- rock-salt MgS (space group Fm-3m): PBEsol shear modulus (VRH average) 55.23 GPa, Hill-averaged Young's modulus 134.4 GPa, C11 154.5 GPa, C12 41.57 GPa, C44 54.41 GPa
- NaCuZrTe3 (space group Pnma): r2SCAN+rVV10 calculated VBM–CBM gap 0.16 eV
- PbLuO2F (space group Pnma): r2SCAN+rVV10 atomic volume 15.6 Å3/atom
- TiW2 (space group I4/mmm): r2SCAN+rVV10 atomic volume 15.9 Å3/atom
- ordered Sn0.125Si0.875 (space group P3m1): PET-OMAD-S (machine-learned potential) lowest zone-centre optic mode frequency (negative when imaginary) 47.24 cm⁻¹
- ThPt3B (space group P4mm): r²SCAN mass density 16.50 g/cm³, E_coh per atom 6.83 eV/atom, DOS(E_F) 0.51 per eV per atom
- ordered W0.5Mo0.5N (space group P3m1), ε_biax = -1.2% in the (0001) plane: PET-MAD-S 1.6 (machine-learned potential) atomic volume 11.7 Å3/atom
- KBeAs (space group P6_3/mmc): r²SCAN magnetic moment 0.00 μB/atom
- Cs2Ag3Br7 (space group Pm): r2SCAN+rVV10 with independent particles and HSE06's gap, where absorption reaches 1 per μm (remark: by direct transitions alone, 0.12 eV above the indirect gap) photon energy at which the absorption coefficient reaches 1 μm⁻¹ 2.01 eV
- BaMgSi (space group P4/nmm), (100) surface, 6.9 Å film: r²SCAN mean NN distance 2.910 Å, slab thickness between the outermost nuclei 4.842 Å, minimum atomic pair distance r_min 2.600 Å
- 1T-PdTe2, under an applied pressure of 3 GPa: PBEsol electronic DOS in a window of about ±0.2 eV centered on the Fermi energy 0.473 states/eV per atom, average v_F 7.073 10⁵ m/s, orientationally averaged unscreened plasma frequency 6.139 eV, unscreened plasma energy in the basal plane 6.291 eV, intraband plasma frequency ω_p (E ∥ c) 5.823 eV, direction-averaged ρλ 12.06 10⁻¹⁶ Ω m²; vs measured: PdTe2 (P-3m1) at ambient pressure: plasma energy = 4.5 eV (in the basal plane, 10 K, infrared reflectivity); PdTe2 (P-3m1): plasma energy = 4.5 eV (roughly, in the basal plane, at a low temperature, from the optical conductivity's spectral weight, on a single crystal)
- Cs6CdC48 (space group Cmmm): PBEsol magnetic moment 0.00 μB/atom
- Al4TeSeS2 (space group P3m1): HSE06@PBE calculated VBM–CBM gap 1.09 eV
- YTa4B4 (space group Immm): PBE mass density 11.87 g/cm³, energy relative to the most stable decomposition products 169 meV atom⁻¹, E_coh per atom 7.42 eV/atom, DOS(E_F) 0.62 per eV per atom
- ZnMoN2 (space group P-6m2): r²SCAN formation enthalpy -0.36 eV/atom
- TmOs3B2 (space group P6/mmm): r²SCAN (remark: 4f moments left out) magnetic moment 0.00 μB/atom
- FeVO3 (space group R3c), transition: Néel: r2SCAN linear response θ_CW (linear response) -832 K
- Y3Tl (space group Pm-3m): r²SCAN calculated VBM–CBM gap 0.00 eV
- GdOsH4 (space group C222_1): r²SCAN mass density 10.53 g/cm³, energy relative to the most stable decomposition products 64 meV atom⁻¹, E_coh per atom 4.02 eV/atom, DOS(E_F) 0.11 per eV per atom
- ordered Ga0.2Al0.8As (space group Imm2): PET-OMat-S+D3(BJ) (machine-learned potential) atomic volume 22.8 Å3/atom
- AuThN (space group P4/nmm): r²SCAN formation enthalpy -1.43 eV/atom
- ScAlCO (space group R-3m): PBEsol optical dielectric constant 8.98, lowest zone-center optical phonon frequency 130 cm⁻¹, maximum zone-center phonon frequency with LO-TO splitting 767 cm⁻¹, largest principal Born effective charge of Sc 5.41 e, largest principal refractive index 3.11
- TbAlCH (space group R-3m): r²SCAN mass density 6.70 g/cm³, DOS(E_F) 0.136 per eV per atom
- ordered Si0.125Ge0.875 (space group P-43m): PBEsol atomic volume 22.4 Å3/atom
- chalcopyrite AgGaTe2: HSE06@PBE calculated smallest valence-to-conduction band gap at the same k-point 1.101 eV; vs measured: band gap = 1.32 eV (chalcopyrite, direct)
- CaFe4As2 (space group Cmmm): r²SCAN maximum local moment m_max 2.80 μ_B, magnetization 0.00 T, unsigned degree of spin polarisation at E_F 0.0 %, min(E_non-FM) − E_FM -6 meV per magnetic atom
- HgZn2Br6 (space group C2/m): r2SCAN+rVV10 magnetic moment 0.00 μB/atom
- W3Ta (space group P4_2/mmc): PBE calculated VBM–CBM gap 0.00 eV
- PtB2S4 (space group I4/m): HSE06 calculated VBM–CBM gap 3.18 eV
- AgMnTe2 (space group I-42d): r²SCAN mass density 5.63 g/cm³, energy relative to the most stable decomposition products 61 meV atom⁻¹, E_coh per atom 2.93 eV/atom, DOS(E_F) 0.43 per eV per atom
- UB2O6 (space group C2): r2SCAN+rVV10 shear elastic modulus 37.1 GPa, elastic modulus 91.1 GPa
- CoNiTa4 (space group P4/mmm), periodic 1/1 multilayer: PBEsol calculated VBM–CBM gap 0.00 eV